Zr3NbRh2 in P4/mmm; DFT (r2SCAN); Im ε_inter at ħω = 0.5 eV 88; Im ε_inter at ħω = 0.75 eV 64; Im ε_inter at ħω = 1 eV 53; Im ε_inter at ħω = 1.25 eV 40; Im ε_inter at ħω = 1.5 eV 30; Im ε_inter at ħω = 2 eV 20
tetragonal yttrium copper aluminum silicide YCu4Al8Si in I4/mmm; DFT (r2SCAN) (remark: metallic, and in good metals electrons carry most of the heat); Pugh's ductility index (B/G) 1.53; longitudinal sound velocity 6.86 km s⁻¹; vt 4.05 km s⁻¹; Debye sound velocity vD 4.49 km s⁻¹; Debye temp. 528 K; minimum lattice thermal conductivity 1.3 W/m·K
YbZnSn in P63mc; DFT (r2SCAN); theoretical Eg 0.00 eV [lab value: band gap 0 eV (metallic, no gap)]
tetragonal barium bismuth oxide Ba2BiO4 in I4/mmm; DFT (r2SCAN); Im ε_inter at ħω = 0.5 eV 0.00; Im ε_inter at ħω = 0.75 eV 0.00; Im ε_inter at ħω = 1 eV 0.00; Im ε_inter at ħω = 1.25 eV 0.00; Im ε_inter at ħω = 1.5 eV 0.00; Im ε_inter at ħω = 2 eV 0.00
orthorhombic TiRhPtCu intermetallic in Pmmm; DFT (r2SCAN); theoretical Eg 0.00 eV
rhombohedral magnesium molybdenum oxide Mg3MoO6 in R-3; DFT (r2SCAN); convex hull distance ΔE_hull 61 meV per atom; E_coh 5.40 eV atom⁻¹; ρ_calc 4.07 g cm⁻³
orthorhombic AlBInSb3 in Pmn21; TASK; directionally averaged hole effective mass (harmonic mean) 0.096 mₑ
rhombohedral Na6InSn2 intermetallic in R-3m; DFT (r2SCAN); E_form -0.22 eV atom⁻¹
monoclinic Ge3O8Sr2 in C2/m; hybrid DFT (HSE06); theoretical min. direct gap 5.029 eV
tetragonal scandium chromium carbide ScCr4C4 in I4/m; DFT (r2SCAN); volume per atom 10.3 Å³/atom
hexagonal PtTiGa intermetallic in P63/mmc; hybrid DFT (HSE06) (remark: doubtful: it includes the strain energy of another functional's geometry); E_form -0.55 eV atom⁻¹
monoclinic Pt2S2SeTe in Pm, +0.75% shear deformation between [010] and [100]; r²SCAN+D3(BJ); frequency of the lowest Γ-point optical mode (negative values denote imaginary frequencies) 98.37 1/cm
trigonal cadmium mercury zinc sulfide CdHg2Zn3S6 in P3m1; TM; E_form -0.49 eV atom⁻¹
Ti2CrIr2AgAl2 in P-4m2; DFT (r2SCAN); intensity reflection coefficient at 450 nm 46 %; intensity reflection coefficient at 550 nm 52 %; intensity reflection coefficient at 633 nm 51 %; intensity reflection coefficient at 650 nm 51 %
Hg2Zn3SSe4 in R3m, +2.4% biaxial strain in the (11-20) plane; Stillinger-Weber (force field) (remark: without LO-TO splitting); highest phonon wavenumber at q = 0 (without LO–TO splitting) 399 1/cm
Cu9In11Se20 in I-4; hybrid DFT (HSE06); theoretical Eg 0.34 eV
glassy Ge13Sb17Se11Te59; r²SCAN+rVV10 (remark: a learned potential made the glass); volumetric mass density 5.544 g cm⁻³; Young modulus 20.658 GPa; average number of nearest neighbors per atom 2.600; mean nearest-neighbour bond distance 2.749 Å; energy of formation from the elements 0.004 eV atom⁻¹
orthorhombic strontium lanthanum vanadium oxide Sr3LaV2O8 in Amm2; r²SCAN+U; electron effective mass mn* (density of states) 8.3 mₑ; conduction-band effective DOS at room temperature 6e+20 per cm³; energy separation to the next conduction band of the same spin 0.00 eV; hole mass 3.1 mₑ; hole density-of-states effective mass 5.9 mₑ; VB effective density of states at room temperature 3.6e+20 per cm³
calcium manganese bromide Ca2MnBr6, neutral missing bromine atom (next to 3 Ca) in a sheet, supercell of 27 atoms; MS1; cell spin magnetic moment 14 μB; maximum local spin moment 4.346 μB
trigonal CdGeTe2 in P3m1; r²SCAN+rVV10; shear modulus G 17 GPa; Young modulus 45 GPa
tetragonal Nb3W4Cr intermetallic in P4/mmm; DFT (r2SCAN); nearest-neighbour W–Cr distance 2.68 Å; nearest-neighbour Nb–W distance 2.77 Å
La2O2(SO4) in C2/c; an estimate of Ce³⁺'s light (PBEsol ΔSCF and a learned potential's force constants); estimated Ce³⁺ Stokes shift 0.14 eV; estimated spectral width of each of the two luminescence bands of trivalent cerium at room temperature 156 meV
monoclinic barium nickel nitride Ba8Ni6N7 in C2/c; DFT (r2SCAN); θCW 30 K
tetragonal Ti4MnIr5 intermetallic in P4/mmm; DFT (r2SCAN); electric field gradient Vzz at Mn 0.52 ×10²¹ V/m²; Mn-site field-gradient asymmetry parameter 0.00; absolute value of the nuclear quadrupole coupling constant of manganese 4.15 MHz; position of the highest-frequency peak in the manganese NQR spectrum 1.25 MHz